First-principles data

When Sr₂CdGe₂OS₆ (P4̄2₁m) (geometry: r2SCAN) is calculated with HISS, the computed minimum direct band gap is 4.23 eV. In experiments on it, the band gap is 2.95 eV (optical).
When AgScS2 (R3m) is calculated with HSE06, the computed minimum direct band gap is 3.03 eV.
When V₂(PO₄)(P₂O₇) (P1̄) is calculated with HSE06, the computed minimum direct band gap is 1.42 eV.
We ran HSE06 on Cs₂VH₄F₁₀ (P2₁/c) and found that its computed minimum direct band gap is 3.56 eV.
We ran r²SCAN+rVV10 on K₅CoPoO₂ (P4/mmm) and found that its computed minimum direct band gap is 0.69 eV and its computed band gap in the presence of spin-orbit coupling is 0.66 eV.
We ran HSE06 on K₃Ta₂AsS₁₁ (Cc) and found that its computed minimum direct band gap is 2.89 eV. As measured, K3Ta2AsS11 (Cc) has an optical gap of 2.21 eV (powder, electronic absorption spectroscopy).
We ran r2SCAN on Rb2TiO3 (Cmce) and found that its computed minimum direct band gap is 4.48 eV.
When Y₂W₃O₁₂ (P1̄) is calculated with HSE06, the computed minimum direct band gap is 5.25 eV and the computed band gap in the presence of spin-orbit coupling is 5.24 eV.
When TlCrGe₂Cl₈ (P3̄) is calculated with HSE06, the computed minimum direct band gap is 3.27 eV and the computed band gap in the presence of spin-orbit coupling is 3.07 eV.
We ran HSE06 on NaBe2BC2 (Pnma) and found that its computed minimum direct band gap is 2.35 eV.
We ran HSE06 on Sr6N2Po3 (I4/mmm) and found that its computed minimum direct band gap is 1.28 eV, its computed band gap in the presence of spin-orbit coupling is 1.09 eV and its computed direct band gap with SOC is 1.09 eV.
When PbAl₂I₂Br₆ (C2/m) is calculated with HSE06, the computed minimum direct band gap is 3.98 eV, the computed band gap in the presence of spin-orbit coupling is 3.12 eV and the computed direct band gap with SOC is 3.15 eV.